formula, symmetry, system, method, remark, result, experiment
SrZn2O3, Immm, -, r²SCAN+D4, -, static relative permittivity 20.7, -
Zn2MnWS6, P3, -, r²SCAN+rVV10, -, maximum local moment m_max 2.81 μB; magnetisation μ0M 0.00 T; magnitude of the spin polarisation of the Fermi-level density of states 0.00 %; energy of the lowest non-ferromagnetic order relative to the ferromagnetic state -27 meV per magnetic atom, -
TlMoSe2, P63/mmc, -, r²SCAN+rVV10, -, heat of formation -0.52 eV atom⁻¹, -
Ti5Si4(110) surface, P4_12_12, -, DFT-r2SCAN, -, surface formation energy 2.04 J/m², -
CaZr4Ir5, P4/mmm, 193Ir Mössbauer spectrum, DFT-r2SCAN, -, ⟨δ⟩ relative to Ir metal 1.42 mm/s, -
Mn4AuS8, F-43m, -, DFT-r2SCAN, -, "ħω_p (intraband, unscreened) 1.93 eV; lowest plasmon frequency 20.32 eV; solar absorptance at zero transmittance 59 %; T_lum (film thickness 10 nm) 40 %; average imaginary part of the interband relative permittivity (800–2500 nm) 14", -
YSc2, Cm, -, DFT-r2SCAN, -, Y 4d electron count per atom (filled states) 2.3; EF-referenced center of mass of the occupied Y 4d partial DOS -1.10 eV; Sc 3d electron count per atom (filled states) 1.8; EF-referenced center of mass of the occupied Sc 3d partial DOS -0.89 eV, -
La4Ni2O9, P2/c, -, r²SCAN+U, the magnetic order is undecided, net spin moment 0.13 μB/atom, -
VFe5Al4, P4/mmm, -, DFT-r2SCAN, -, magnetisation μ0M 0.25 T; electron spin polarisation at εF -48 %, -
Ca3Ga2Sn2, C2/m, -, DFT-r2SCAN, -, ρ × λ (worst axis) 61.5 ×10⁻¹⁶ Ω m², -
ZrTiTe4, P2/m, "-3% uniaxial strain along [001], other dimensions held", HSE06+D3(BJ), -, calculated band-gap energy 0.00 eV, -
Sr7Ru4O19, C2/m, -, DFT-HSE06, -, electron effective mass m* 8.40 mₑ, -
BeTe, P42/mnm, +1% uniaxial strain along [110], r²SCAN+D4, -, calculated band-gap energy 2.23 eV, unstrained BeTe (F-43m): band gap = 2.8 eV (indirect)
LaAgMgSe3, Pmmn, -, r²SCAN+rVV10, -, net spin moment 0.00 μB/atom, -
AuAlS2, I4/mcm, -, SG4, -, frequency of the lowest Γ-point optical mode (negative values denote imaginary frequencies) -222.0 cm⁻¹, -
Sr2LaTaN4, Pmn2_1, -, DFT-r2SCAN, -, atomic volume 19.5 Å^3/atom, -
Sr(NH2)2, I4_1/amd, holes, HSE06+SOC, -, "Seebeck coefficient (1e+18 cm⁻³ doping, 300 K) 714 uV/K; Seebeck coefficient (1e+19 cm⁻³ doping, 300 K) 516 uV/K; Seebeck coefficient (1e+20 cm⁻³ doping, 300 K) 321 uV/K; Seebeck coefficient (1e+21 cm⁻³ doping, 300 K) 147 uV/K", -
melt-quenched amorphous Hf15.3Zr11.7Si6.3O66.7, -, -, DFT-r2SCAN, a learned potential made the glass, zero-frequency dielectric constant 16.039, -
CaNiPtSi2, I-4m2, -, DFT-r2SCAN, -, abs(CQ) for Ni 1.90 MHz; Ni NQR frequency ν_NQR (highest line) 0.949 MHz; EFG Vzz (Si) 0.97 ×10²¹ V/m², -
Sn5Pb3Si2, Cm, -, DFT-HSE06, doubtful: it includes the strain energy of another functional's geometry, heat of formation 0.20 eV atom⁻¹, -
CdZn2SeTe2, C222, "Cl substituting for Se, 1 in 4", DFT-HSE06, -, calculated largest energy gap near the Fermi level 0.855 eV; calculated HOMO-LUMO energy gap ΔEHL 0.000 eV, -
Rb4H2O2BrCl, Pm, -, r²SCAN+D3(BJ)-ATM, -, atomic volume 24.8 Å^3/atom, -
InGa3As4, P-43m, electrons, HSE06+SOC, -, "Seebeck coefficient (1e+18 cm⁻³ doping, 900 K) -294 uV/K; Seebeck coefficient (1e+19 cm⁻³ doping, 900 K) -141 uV/K", -
K2C4O2S2·2H2O, P21/c, -, r²SCAN+rVV10, -, mean Bader charge on potassium atoms 0.88 e; mean Bader charge on hydrogen atoms 0.58 e; mean Bader charge on carbon atoms 0.27 e; mean Bader charge on oxygen atoms -1.25 e; mean Bader charge on sulfur atoms -0.09 e, -
HoB6, Pm-3m, -, DFT-r2SCAN, -, shear modulus 81.5 GPa; elastic modulus (E) 213 GPa; negative ratio of transverse to axial strain 0.31; D_calc 5.63 g/cm3; incompressibility K 182 GPa; universal elastic anisotropy (AU) 5.8, density = 5.551 g/cm³ (X-ray density)
Si, Pm-3n, -, DFT-PBEsol, -, atomic volume 14.4 Å^3/atom, "Si (Fd-3m): volume = 20.02 Å³/atom (300 K, diffraction)"
Y2Cu2Ga, Cmmm, -, HSEsol, -, electronic DOS in a window of about ±0.2 eV centered on the Fermi energy 0.457 states/eV per atom, -
Mg32SiC15, Im-3m, -, r²SCANh, -, D_calc 2.49 g/cm3; energy above the convex hull of competing phases 187 meV atom⁻¹, -
LuGa3, Pm-3m, -, DFT-r2SCAN, -, D_calc 8.84 g/cm3; energy above the convex hull of competing phases -25 meV atom⁻¹; E_coh per atom 3.71 eV atom⁻¹; Fermi-level density of states 0.41 per eV per atom, -
SrCo3(P2O7)2, P2_1/c, -, DFT-HSE06, -, maximum magnitude of the atomic-sphere moment μ(Co) 2.66 μB, -
CmTaO4, P2/c, -, DFT-r2SCAN, -, O 2p electron count per atom (filled states) 4.8; DOS-weighted average of E − E_VBM over occupied O 2p states -2.94 eV, -
Sm/In2AsP(001) interface, -, -, r²SCAN with HSE06 band edges, this method failed a lab check: a barrier's change between two contacts on one III–V crystal; this method failed a lab check: a barrier's change between two nitrides or other such compounds on Si or Ge; 4f levels left out, barrier height ΦBn -0.25 eV; barrier height ΦBp 1.00 eV, -